DFT (r2SCAN) run on Al2SiO5 [R32] finished: atomic volume = 10.3 Å3/atom; vs measured: Al2SiO5 (P-1): volume 9.19 Å³/atom (diffraction)
HSE06+SOC run on In0.5625Ga0.4375As/In0.5625Al0.4375As0.75P0.25 on InP(001) finished: CBO (second layer − the first layer) = 0.553 eV, VBO (first layer − the second layer) = 0.326 eV, calculated energy gap of the first layer = 0.601 eV, calculated energy gap of the second layer = 1.48 eV